First-principles data

r²SCAN+rVV10 gives Ba$_2$SnTeS$_5$ in Cmc2$_1$ a calculated electronic band gap E$_g$ with SOC included of 0.00 eV. r²SCAN+rVV10 predicts that TlBi$_2$ in P6/mmm has a calculated electronic band gap E$_g$ with SOC included of 0.00 eV. Measurements on TlBi2 (P6/mmm) find a band gap of 0 eV (a metal, no gap). r2SCAN predicts that Mg$_2$Rh$_5$SnB$_2$ in P4/mbm has a calculated electronic band gap E$_g$ with SOC included of 0.00 eV. HSE06 gives LaYIr$_2$P$_2$O$_2$ in P4mm a calculated electronic band gap E$_g$ with SOC included of 0.00 eV. r2SCAN gives Y$_3$TaPd$_{12}$ in P4/mmm a calculated electronic band gap E$_g$ with SOC included of 0.00 eV. r2SCAN gives YbNi$_4$As$_2$ in P4$_2$/mnm a calculated electronic band gap E$_g$ with SOC included of 0.00 eV. In the lab, YbNi4As2 (P42/mnm) shows a band gap of 0 eV (a metal, no gap). r2SCAN predicts that NiPt2Cu2 in C2/m has a calculated electronic band gap E$_g$ with SOC included of 0.00 eV. HSE06 predicts that AuHf$_4$N$_3$ in P6$_3$/mmc has a calculated electronic band gap E$_g$ with SOC included of 0.00 eV.